DFT results

[r2SCAN meta-GGA] Na2Sr(CO3)2 in P1 (remark: without LO-TO splitting): highest-frequency Γ mode without LO–TO splitting = 1464 cm⁻¹
[PBEsol+U] lanthanum cobaltite (LaCoO3) in P-1 (remark: without LO-TO splitting): highest-frequency Γ mode without LO–TO splitting = 668 cm⁻¹ [experimental value: LaCoO3 (R-3c): highest zone-centre phonon = 677 cm⁻¹ (Raman)]
[r2SCAN meta-GGA] elpasolite K2LiScF6 in Fm-3m (remark: without LO-TO splitting): highest-frequency Γ mode without LO–TO splitting = 529 cm⁻¹
[r2SCAN+rVV10] Ba2 Cl6 Sr1 in I4/mmm (remark: without LO-TO splitting): highest-frequency Γ mode without LO–TO splitting = 212 cm⁻¹
[PET-OMAD-S (machine-learned potential)] Hg2 La1 in P6/mmm (remark: without LO-TO splitting): highest-frequency Γ mode without LO–TO splitting = 108 cm⁻¹
[MACE-MPA-0 (machine-learned potential)] RuCoAl2 in P4/mmm, +4.5% shear strain between [110] and [001] (remark: without LO-TO splitting): highest-frequency Γ mode without LO–TO splitting = 364 cm⁻¹
[DFT (PBEsol)] diamond-cubic Ge in Fd-3m (remark: without LO-TO splitting): highest-frequency Γ mode without LO–TO splitting = 285 cm⁻¹ [experimental value: highest zone-centre phonon = 300 cm⁻¹ (at room temperature, by Raman spectroscopy, on intrinsic Ge)]
[HSE06 hybrid DFT] lead(II) oxide (PbO) in Pbcm (remark: without LO-TO splitting): highest-frequency Γ mode without LO–TO splitting = 478 cm⁻¹
[DFT (PBE)] RbOH in Cmcm (remark: without LO-TO splitting): highest-frequency Γ mode without LO–TO splitting = 3704 cm⁻¹
[DFT (PBE)] Au1 Pd1 Sn1 in I4/mmm (remark: without LO-TO splitting): highest-frequency Γ mode without LO–TO splitting = 159 cm⁻¹
[r2SCAN+rVV10] PbFCl-type bismuth oxybromide (remark: without LO-TO splitting): highest-frequency Γ mode without LO–TO splitting = 472 cm⁻¹
[DFT (PBEsol)] gallium (Ga) in Cmce (remark: without LO-TO splitting): highest-frequency Γ mode without LO–TO splitting = 236 cm⁻¹ [experimental value: highest zone-centre phonon = 246 cm⁻¹ (Raman scattering)]